First-principles data

r2SCAN meta-GGA predicts that Al6 Pd5 Pt1 [Immm] has a C_abs/V of a small sphere in water (400–700 nm) of 33 μm²/μm³ and a C_abs/V of a small sphere in water (700–1350 nm) of 1.2 μm²/μm³.
r2SCAN+rVV10 gives ZrSe2 [P63mc] a harmonic average of the effective mass of holes over crystal directions of 0.353 mₑ.
r2SCAN+rVV10 predicts that CdIn2Cl2F2 [C2/m] has a CBM effective mass of 0.42 mₑ.
r2SCAN meta-GGA predicts that As1 Cu5 Pd6 [Immm] has a mean atomic volume of 13.5 Å^3/atom.
r2SCAN meta-GGA predicts that Cr1 Pd6 Sb1 [P4/mmm] has a shear modulus of 53.4 GPa, a Young's modulus of elasticity of 145 GPa, a Poisson's ratio ν of 0.35, a crystallographic density Dx of 10.9 g/cm^3, a bulk modulus of elasticity of 165 GPa and a universal anisotropy index (5G_V/GR + KV/KR − 6) of 0.74.
r2SCAN+U gives MnSnO3 [R3c] (at 300 K) a κph of 11 W m-1 K-1, a kL (no isotope scattering) of 11 W m-1 K-1, a lattice thermal conductivity including grain-boundary scattering (100 nm grains) of 6.0 W m-1 K-1, a phonon thermal diffusivity Dph of 4.0 mm²/s, a volumetric heat capacity at constant volume of 2.76 MJ/(m³ K) and a heat-capacity-weighted mean anharmonic linewidth relative to frequency (%) of 1.9.
mBEEF predicts that BaAg2ZnSn [Imm2] has a density of electronic states g(E) within roughly 0.2 eV on either side of the Fermi level of 0.331 states/eV per atom.
r2SCAN+rVV10 gives IO3 [P-1] a theoretical bandgap energy of 2.50 eV.
r2SCAN+rVV10 gives Au1 Br4 K5 [C2/m] a theoretical bandgap energy of 3.75 eV.
HSEsol gives Co1 Ge3 La1 [I4mm] a unit-cell edge length a of 4.284 Å and a c-axis length of 9.704 Å. Experiment gives it a = 4.351, c = 9.872 Å (tetragonal BaNiSn3 type, 300 K, powder X-ray diffraction).
r2SCAN meta-GGA gives Eu2 Ga3 Ir1 [P6_3/mmc] a highest lattice vibrational frequency of 217 cm^-1, an average phonon wavenumber of 120 cm^-1, a Debye temperature from the mean phonon frequency of 229 K, a maximum phonon gap width Δω_max of 7 cm^-1, a vibrational zero-point energy of 22.2 meV/atom and a constant-volume specific heat capacity at 298 K of 0.206 J/g·K.
DFT (PBEsol) gives a Ge dopant on an As site (next to 6 Zr) in As2 Hf1 Sb2 Zr3 [P3m1] (1 in every 8 substituted) a substitution energy of 0.85 eV.
r2SCAN with HSE06 band edges gives a native Mg interstitial in Mg3 O6 W1 [R-3] (remark: further charges may be stable) a ZPL position for hole capture by a center of charge +1 of 3.28 eV, a reorganization energy for hole capture by the q = +1 defect of 1.01 eV, an average phonon energy for hole capture in charge state +1 of 82 meV, a Huang–Rhys factor (lower bound) for hole capture in the +1 charge state of 12.3, a classical barrier height Eb for nonradiative h⁺ capture at q = +1 of 1.28 eV and a PL peak position for radiative hole capture by the +1 charge state of 2.27 eV.
r2SCAN meta-GGA gives Mn1 O6 Ru1 Tl1 [P312] a valence-band separation Ev1 − Ev2 within the VBM spin channel of 0.10 eV.
r2SCAN and r2SCAN+rVV10 predicts that defect chalcopyrite HgGa2Se4 [I-4] has a highest polar longitudinal optical phonon frequency of 274 cm^-1.
r2SCAN meta-GGA predicts that B24 C1 Mg2 [P-4n2] has an energy above the convex hull of 0.0 meV/atom, an energy of cohesion of 6.07 eV atom⁻¹ and a crystallographic density Dx of 2.62 g/cm^3.
r2SCAN meta-GGA predicts that Co4 Ge1 Mn3 [I4/mmm] has a D(EF) of 0.63 per eV per atom.
DFT (PBEsol) predicts that ceria (CeO2) [Fm-3m] (ε_biax = -2.4% in the (001) plane) (remark: without LO-TO splitting) has a highest Γ-point phonon frequency of 477 cm^-1. In the lab, unstrained CeO2 (cubic fluorite, Fm-3m) shows a highest zone-centre phonon of 464 cm⁻¹ (ceramic, 300 K, Raman scattering).
r2SCAN meta-GGA gives Cr3 La2 O12 [Fddd] a La 5d orbital occupancy per atom of 1.0, a DOS-weighted average of E − E_VBM over occupied La 5d states of -2.71 eV, a La 4f orbital occupancy per atom of 0.2, a DOS-weighted average of E − E_VBM over occupied La 4f states of -1.68 eV, a Cr 3d orbital occupancy per atom of 3.9 and a DOS-weighted average of E − E_VBM over occupied Cr 3d states of -3.56 eV.
r2SCAN meta-GGA predicts that C3 Y2 Zr1 [C2/m] has a theoretical bandgap energy of 0.00 eV.
r2SCAN meta-GGA gives Hf2Co3Ga [P63/mmc] a wavelength of the dip in reflectivity of 600 nm and a reflectivity at the dip of 54 %.
r2SCAN meta-GGA predicts that Cd3 Se2 Sn2 Te3 [C2/m] has an E_f of -0.42 eV atom⁻¹.
r2SCAN meta-GGA predicts that a (0001)-oriented surface of O12 Ru1 Y6 [R-3] (3 O termination above 3 O and 3 Y) has a magnetic moment within the atomic spheres of the uppermost Ru atoms of 0.57 μ_B.
r2SCAN meta-GGA gives Ga1 Pt1 Ti2 [P4/mmm] an EFG tensor eigenvalue Vzz for Ti of -2.83 ×10²¹ V/m², an EFG asymmetry parameter η at the Ti site of 0.01, a modulus of the titanium nuclear quadrupole coupling e²Qq/h of 16.9 MHz, a highest-frequency Ti NQR line of 3.62 MHz, an EFG tensor eigenvalue Vzz for Ga of -6.08 ×10²¹ V/m² and an EFG asymmetry parameter η at the Ga site of 0.00.
r2SCAN meta-GGA predicts that Al1 H3 Na1 [Imm2] has a CBM effective mass of 0.58 mₑ.
r2SCAN meta-GGA gives Ti2Mn [Cmcm] a ⟨V_Bader⟩(Ti) of 12.5 Å3 and a ⟨V_Bader⟩(Mn) of 18.7 Å3.
DFT (PBEsol) gives ScB12 [Fm-3m] a density of electronic states g(E) within roughly 0.4 eV on either side of the Fermi level of 0.080 states/eV per atom.
r2SCAN+rVV10 predicts that Ce1 Na3 Se6 U2 [C2/m] has an electron m* (∥ a) of 0.31 mₑ, an electron mass parallel to the b-axis of 0.32 mₑ and a me* (⊥ ab) of 0.66 mₑ.
r2SCAN+U gives O8 P2 Rb1 W1 [P2_1/c] an average Bader charge of Rb of 0.91 e, an average Bader charge of W of 2.93 e, an average Bader charge of P of 3.89 e and an average Bader charge of O of -1.45 e.
r2SCAN+rVV10 with HSE06 band edges predicts that a Ge monovacancy in As4 Cd1 Ge2 Mg1 [I-4] (2d position, fractional coordinates 0, 0.5, 0.75) (remark: further charges may be stable) has an E_ZPL (electron capture, initial charge +2) of 0.83 eV, a Franck-Condon shift dFC for capture of an electron by a center of charge +2 of 0.45 eV, an average vibrational quantum for electron capture by a centre of charge +2 of 15 meV, a lower limit of the Huang-Rhys parameter for electron capture at q = +2 of 29.7, a classical activation energy for non-radiative electron capture by a centre of charge +2 of 0.08 eV and a luminescence peak if a centre of charge +2 captures an electron radiatively of 0.39 eV.
r2SCAN meta-GGA predicts that As1 P1 Pd2 Sr1 [I4mm] has an average Bader charge of Sr of 1.41 e, an average Bader charge of Pd of -0.26 e, an average Bader charge of As of -0.42 e and an average Bader charge of P of -0.47 e.
optB88-vdW predicts that Gd3Ga5O12 [Ia-3d] has an isotropic modulus of rigidity of 78.9 GPa, an isotropic modulus of elasticity E of 203 GPa, an isotropic Poisson's ratio of 0.287, an elastic stiffness c11 of 259 GPa, an elastic stiffness c12 of 109 GPa and an elastic stiffness c13 of 109 GPa. Experiment gives it a shear modulus of 88.25 GPa (garnet, single crystal, 298 K, Hill average of single-crystal constants, adiabatic, ultrasonic pulse), a Young's modulus of 225 GPa (single crystal, undoped), a Poisson's ratio of 0.28 (garnet, single crystal), a C11 of 287 GPa (garnet) and a C12 of 116 GPa (garnet).